Calculated properties

## orthorhombic platinum digermanide (PtGe₂) in Pnnm, No. 58
r²SCAN+D3(BJ)+SOC results
volume: 17 Å³ per atom
observed: volume = 17.39 Å³/atom (diffraction)

## La3RhPd2In2Sn in Amm2
r²SCAN results
states at the Fermi level per eV per atom of its element (La 5d): 0.83
states at the Fermi level per eV per atom of its element (La 4f): 0.12
states at the Fermi level per eV per atom of its element (Rh 4d): 0.57
states at the Fermi level per eV per atom of its element (Pd 4d): 0.14
states at the Fermi level per eV per atom of its element (In 5s): 0.030
states at the Fermi level per eV per atom of its element (In 5p): 0.70

## triclinic SrAsO₃ in P1, No. 1
r²SCAN results
bulk over shear modulus: 2.59
longitudinal sound speed: 4.51 km/s
transverse sound speed: 2.27 km/s
mean sound speed: 2.55 km/s
Debye temperature: 297 K
minimum lattice thermal conductivity: 0.77 W/(m K)

## tetragonal Tl₂CdSnSe₄ in I-42m, No. 121, geometry: r2SCAN-rVV10
HSE results
calculated least direct gap: 1.11 eV
observed: band gap = 1.39 eV (optical)